According to HSE, tetragonal Ti2CuGe (titanium copper germanide) [P4/mmm] has an atomic volume of 14.8 A^3/atom.

According to r²SCAN, cubic Li-Cd compound Li3Cd [Pm-3m] has an atomic volume of 18.5 A^3/atom.

At the r2SCAN+rVV10 level, monoclinic Zn3Te2Se [Cc] shows an atomic volume of 26.1 A^3/atom.

At the HSE level, monoclinic AgInTe2O8 [C2/m] shows an atomic volume of 17.4 A^3/atom.

At the r²SCAN level, orthorhombic Ca-Mg-In compound Ca3Mg2In [Cmmm] shows an atomic volume of 30.0 A^3/atom.

According to Stillinger-Weber (force field), rhombohedral HgCdSTe [R3m] (under biaxial strain of +2% in the (0001) plane) has an atomic volume of 29.8 A^3/atom.

According to r2SCAN+rVV10+SOC, rhombohedral Zr3Si4C7 [R3m] has an atomic volume of 12.8 A^3/atom.

According to ωB97X, Lu2TeH4 [R-3m] has an atomic volume of 13.0 A^3/atom.

According to r²SCAN, tetragonal CsSc6Ir5PtAl2Te2 [P-4m2] has an atomic volume of 21.2 A^3/atom.

According to HSE, rhombohedral GeSe has an atomic volume of 23.4 A^3/atom. Measurements on GeSe (Pnma) find a volume of 22.57 Å³/atom (diffraction).

According to GGA-PBEsol, tetragonal Y2CuAgC (yttrium copper silver carbide) [P4/mmm] has an atomic volume of 18.3 A^3/atom.

According to MACE-MPA-0 (machine-learned potential), trigonal Mg2CdZn3O6 (magnesium cadmium zinc oxide) [P3m1] has an atomic volume of 10.5 A^3/atom.

At the GGA-PBEsol level, LiNbSe3 [R3c] shows an atomic volume of 21.5 A^3/atom.

According to HSE, cubic perovskite RbMgCl3 (under biaxial strain of -1% in the (110) plane) has an atomic volume of 25.0 A^3/atom. Experiment gives unstrained RbMgCl3 (P63/mmc) a volume of 25.54 Å³/atom (diffraction).

According to r2SCAN+rVV10, tetragonal PrAuSb2 (praseodymium gold antimonide) [P4/nmm] has an atomic volume of 25.5 A^3/atom.

At the r²SCAN level, L21 Ru2VGe shows an atomic volume of 13.4 A^3/atom.

According to r²SCAN, hexagonal Zr6NiSn2H10 (zirconium nickel tin hydride) [P-62c] has an atomic volume of 11.1 A^3/atom.

At the r2SCANh level, tetragonal ordered Hg0.25Cd0.75O [I-42m] shows an atomic volume of 16.5 A^3/atom.

According to MACE-MPA-0 (machine-learned potential), monoclinic InNbO4 (indium niobium oxide) [P2/c] has an atomic volume of 12.6 A^3/atom. Experiment gives it a volume of 11.96 Å³/atom (diffraction).

At the r2SCAN+D3(BJ)-ATM level, triclinic C3H5N9 [P-1] (pressure: 1.5 GPa) shows an atomic volume of 8.9 A^3/atom. As measured, C3H5N9 (P-1) at ambient pressure has a volume of 9.92 Å³/atom (150 K, diffraction).

According to PET-OMat-S (machine-learned potential), orthorhombic Ca-Zn-Sn compound Ca6Zn5Sn [Immm] has an atomic volume of 25.7 A^3/atom.

At the r²SCAN level, orthorhombic Zr5AlGe2N [Cmcm] shows an atomic volume of 17.8 A^3/atom.

At the HSE level, monoclinic Zn2HgBiI3 (zinc mercury bismuth iodide) [Pm] shows an atomic volume of 40.6 A^3/atom.

According to r2SCAN+rVV10, KTlSiTe2Se [C2/m] has an atomic volume of 33.9 A^3/atom.

At the r²SCAN level, trigonal Mo-Pd-Au compound MoPd2Au2 [P-3m1] shows an atomic volume of 16.1 A^3/atom.

At the r²SCAN level, monoclinic K2PdF8 (potassium palladium fluoride) [C2/m] shows an atomic volume of 17.6 A^3/atom.

According to rev-vdW-DF2, AuF2 [Immm] has an atomic volume of 16.3 A^3/atom.

According to r2SCAN+rVV10, orthorhombic BeSiS3 [C222] has an atomic volume of 17.7 A^3/atom.

At the r²SCAN level, monoclinic Mg-Ir-Al compound Mg3Ir4Al7 [C2/m] shows an atomic volume of 16.5 A^3/atom.

At the rVV10 level, tetragonal ZrTe (zirconium telluride) [P4/nmm] (under biaxial strain of -2.4% in the (001) plane) shows an atomic volume of 25.9 A^3/atom. Experiment gives unstrained ZrTe (P-6m2) a volume of 23.63 Å³/atom (diffraction).

According to r²SCAN, rhombohedral SrBiO3 (strontium bismuth oxide) [R-3] has an atomic volume of 16.6 A^3/atom. Measurements on SrBiO3 (P21/c) find a volume of 15.38 Å³/atom (diffraction).

According to r2SCAN+rVV10, trigonal LiTlPaCl6 (lithium thallium protactinium chloride) [P-31c] has an atomic volume of 30.0 A^3/atom.